compound & symmetry & system & theory & remark & top zone-centre optical mode [cm⁻¹] & lab value \\
\hline
orthorhombic Cu2SnS2Te & Imm2 & - & PET-OMAD-S (machine-learned potential) & without LO-TO splitting & 316 & - \\
monoclinic K2Li3FeO4 & P2_1/c & - & r2SCAN+U & without LO-TO splitting & 682 & - \\
YAlO3 & R-3c & - & r2SCAN meta-GGA & without LO-TO splitting & 780 & - \\
macedonite (lead titanate) & - & shear strain of +1.5% between the [110] and [001] directions & GGA-PBEsol & doubtful: it relaxed to a cell whose proportions differ from the given one's by over 8%; without LO-TO splitting & 678 & unstrained PbTiO3 (tetragonal perovskite, P4mm): highest zone-centre phonon = 626.8 cm⁻¹ (ceramic, 300 K, unpolarised Raman) \\
tetragonal AgFeSb & P4/nmm & - & GGA-PBEsol & without LO-TO splitting & 233 & - \\
hexagonal barium disilicide & P6/mmm & biaxial ε_∥ = -3%, (11-20) plane & DFT-LDA & without LO-TO splitting & 457 & BaSi2 (orthorhombic, Pnma): highest zone-centre phonon = 486 cm⁻¹ (film, Raman microscopy) \\
Cu2ZnSnSe4 & I-42m & -2.4% uniaxial strain along [110], other dimensions held & PET-OMAD-S (machine-learned potential) & without LO-TO splitting & 231 & unstrained Cu2ZnSnSe4 (I-4): highest zone-centre phonon = 236 cm⁻¹ (powder, Raman) \\
cubic potassium sulfide & Fm-3m & - & r2SCAN+rVV10 & without LO-TO splitting & 176 & - \\
KI & Pm-3m & - & r2SCAN+rVV10 & without LO-TO splitting & 85 & KI (Fm-3m): highest zone-centre phonon = 101 cm⁻¹ (film, far-infrared transmission) \\
monoclinic NbSn3Se8 & P2/m & - & rVV10 & without LO-TO splitting & 228 & - \\
Sb2S3 & R-3m & - & r2SCAN+rVV10 & without LO-TO splitting & 291 & - \\
TiTeHI & R3m & on the lattice of TiSeHI & PET-OMat-S+D3(BJ) (machine-learned potential) & without LO-TO splitting & 879 & - \\
monoclinic La3Bi6SbAs2 & C2/m & biaxial ε_∥ = -1%, (010) plane & PET-OMat-S (machine-learned potential) & doubtful: it relaxed to a cell whose proportions differ from the given one's by over 8%; without LO-TO splitting & 136 & - \\
monoclinic Ba2ZnBiP & P2_1/m & - & r2SCAN+rVV10 & without LO-TO splitting & 351 & - \\
gamma-TiAl & P4/mmm & - & PET-OMAD-S (machine-learned potential) & without LO-TO splitting & 303 & - \\
tetragonal V4NiZn & P4/mmm & - & HSE06 hybrid DFT & without LO-TO splitting & 326 & - \\